## Fe3CoAl4 (space group P4/mmm), at 4 GPa
PBEsol results
lattice constant a: 2.819 Å
lattice constant c: 11.29 Å
density: 6.187 g/cm³
mean distance to the nearest neighbour: 2.442 Å
shortest distance from Co to its first shell of neighbours: 2.443 Å
longest distance from Co to its first shell of neighbours: 2.443 Å

## CaS(100) on Si(100)
r2SCAN+rVV10 results
work of separation: 1.11 J/m²
shortest distance across: 2.34 Å
interface dipole: -2.22 eV

## A15 V3Pt, +0.75% uniaxial strain along [110]
r2SCAN+SOC results
volume: 13.7 Å³/atom
observed: unstrained V3Pt (Pm-3n): volume = 13.95 Å³/atom (diffraction)

## rhombohedral Mg3IrO6 (magnesium iridium oxide) (space group R-3), at 600 K
r²SCAN results
cubic forces at classical thermal displacements percent of harmonic: 22
four phonon percent of heat carrying phonons scattering: 9
tunnelling percent of conductivity: 28

## rhombohedral NiCr3(OH)6Cl2 (space group R-3m)
r2SCAN+U results
site moments (Ni): -1.69 μB
site moments (Cr): 3.15 μB
site moments (Cl): 0.05 μB

## CsCl-type LaIn (space group Pm-3m)
r²SCAN results
remark: metallic, and in good metals electrons carry most of the heat
electronic thermal conductivity by Wiedemann Franz at 300 K: 16 W/(m K)
bulk over shear modulus: 2.33
longitudinal sound speed: 3.46 km/s
transverse sound speed: 1.81 km/s
mean sound speed: 2.02 km/s
Debye temperature: 192 K
minimum lattice thermal conductivity: 0.40 W/(m K)

## tetragonal Ba2ScTaO6 (barium scandium tantalum oxide) (space group P4/mmm)
MACE-MPA-0 (machine-learned potential) results
elastic constant C44: 91.97 GPa
Poisson's ratio (Hill average): 0.237
longitudinal speed of sound in a polycrystal: 6.227 km/s
transverse speed of sound in a polycrystal: 3.654 km/s
elastic Debye temperature: 495.5 K

## CaZn2 (space group P6/mmm)
r²SCAN results
interband ε2 (3 eV): 4.6
interband ε2 (5 eV): 4.9

## tetragonal SnGe2Si (space group I-42d)
r²SCAN results
volume: 24.6 Å³/atom

## Mg3Hg2Se5 (space group I-4m2)
r2SCAN+rVV10 results
elastic constant (C11): 77.2 GPa
elastic constant (C12): 32.4 GPa
elastic constant (C13): 46.1 GPa
elastic constant (C33): 60.4 GPa
elastic constant (C44): 22.5 GPa
elastic constant (C66): 8.8 GPa

## cubic intermetallic TbBi (space group Fm-3m)
r2SCAN with spin–orbit coupling results
remark: The undoped crystal's own electrons and holes change the coefficient by 10 μV/K or more up to 10²¹ per cm³ at 300 K, up to 10²¹ at 600 K and up to 10²¹ at 900 K, and the second set's often at heavier doping and lower temperature too. Those values, of which some even have their sign reversed, hang on the overlap, and on giving electrons and holes the same relaxation time. r2SCAN can close a real gap. In the DFT code and without spin-orbit coupling, HSE06 gives these bands no gap
undoped conductivity over relaxation time (300 K): 130 ×10¹⁸ per Ω m s
undoped conductivity over relaxation time (600 K): 130 ×10¹⁸ per Ω m s
undoped conductivity over relaxation time (900 K): 140 ×10¹⁸ per Ω m s

## trigonal LiAgPuCl6 (lithium silver plutonium chloride) (space group P-31c)
r2SCAN+rVV10 results
volume: 24.2 Å³/atom

## orthorhombic KLiTiO3 (potassium lithium titanium oxide) (space group Cmcm)
r²SCAN results
calculated least direct gap: 4.02 eV

## BiGa2OF7 (space group Imm2)
r²SCAN results
gap slope with pressure: 7.3 meV/GPa
calculated gap slope with log volume: -0.48 eV
calculated least direct gap slope with log volume: -1.18 eV
hydrostatic bulk modulus: 66.4 GPa

## monoclinic AgSeS (space group P2/m)
r²SCAN results
interband ε2 (0.5 eV): 14
interband ε2 (0.75 eV): 7.0
interband ε2 (1 eV): 3.3
interband ε2 (1.25 eV): 4.4
interband ε2 (1.5 eV): 5.0
interband ε2 (2 eV): 3.5

## orthorhombic Ba2MoO5 (barium molybdenum oxide) (space group Pna21), neutral vacant oxygen site, site 4a at 0.01 0.0 0.72, O-rich
r²SCAN results
unrelaxed formation energy: 5.40 eV
change of net moment: 0.0 μB

## orthorhombic intermetallic NbGa (space group Cmcm)
r²SCAN results
plasma frequency: 3.08 eV
rms Fermi velocity: 5.07 ×10⁵ m/s
resistivity times mean free path: 28.2 ×10⁻¹⁶ Ω m²
lowest plasma frequency: 2.68 eV
highest plasma frequency: 3.27 eV
resistivity times mean free path along best axis: 25.6 ×10⁻¹⁶ Ω m²

## tetragonal intermetallic TiZn2Al (space group P4/mmm)
r²SCAN results
reflectance (450 nm): 44 %
reflectance (550 nm): 50 %
reflectance (633 nm): 48 %
reflectance (650 nm): 48 %

## orthorhombic CsCdAuS2 (cesium cadmium gold sulfide) (space group Cmme)
r2SCAN+D3 results
calculated least direct gap: 2.81 eV

## cubic Sc6In2O (scandium indium oxide) (space group Fm-3m)
r2SCAN+rVV10 results
net moment: 0.42 μB/atom

## Ni3Pt4Si (space group I4/mmm)
r²SCAN results
states at the Fermi level per eV per atom of its element (Ni 3d): 1.63
states at the Fermi level per eV per atom of its element (Pt 5d): 0.59
states at the Fermi level per eV per atom of its element (Si 3p): 0.22

## triclinic K2Al2O(PO4)2 (space group P-1)
r²SCAN results
field gradient Vzz (K): -1.94 ×10²¹ V/m²
field gradient's asymmetry (K): 0.94
quadrupole coupling size (K): 2.82 MHz
highest NQR line (K): 1.61 MHz
field gradient Vzz (Al): -2.43 ×10²¹ V/m²
field gradient's asymmetry (Al): 0.15

## Pt13As2S24 (space group C2/m)
r²SCAN results
net moment: 0.00 μB/atom

## hexagonal Ti4AgC3 (titanium silver carbide) (space group P63/mmc)
r²SCAN results
unscreened plasma energy of free electrons: 2.80 eV
lowest plasmon: 11.86 eV
sunlight absorbed by an opaque piece: 46 %
daylight through a 10 nm film: 30 %
width of hyperbolic range: 0.00 eV
mean interband ε2 from 800 to 2500 nm: 39

## hexagonal Au2Ge3 (gold germanide) (space group P63/mmc)
r²SCAN results
interband ε2 (3 eV): 9.3
interband ε2 (5 eV): 6.5

## tetragonal intermetallic Ti2WZn (space group P4/mmm)
r²SCAN results
resistivity times mean free path along worst axis: 12.4 ×10⁻¹⁶ Ω m²

## Ta2C(01-11) on AgAlO2(10-10)
r2SCAN+rVV10 results
remark: this method failed a lab check: work of separation
work of separation: 2.06 J/m²

## La6RuRh (space group R-3)
r²SCAN results
permittivity at 633 nm (ε1): -4.7
permittivity at 633 nm (ε2): 19

## orthorhombic SrCu3O4 (strontium copper oxide) (space group Cmmm)
r²SCAN results
distance to the next valence band of its spin: 0.53 eV

## GaAs (gallium arsenide), complex formed by an interstitial lithium atom and gallium on the arsenic site
HSE06 results
remark: another spin is within 0.1 eV
net spin moment (charge +1): 0 μB

## 2H ε-GaSe
GW (G0W0@r2SCAN) results
calculated band gap: 2.18 eV
observed: band gap = 2.03 eV (300 K, quoted from Bube 1960)

## monoclinic intermetallic Mn5Mo (space group C2/m)
PBEsol results
density of states within about 0.2 eV of the Fermi level: 1.576 states/eV per atom
spin polarisation near the Fermi level: 44.25 %
shear modulus (Hill average): 83.68 GPa
Young's modulus (Hill average): 226.1 GPa
largest spin moment on one atom: 1.539 μB
Poisson's ratio (Hill average): 0.351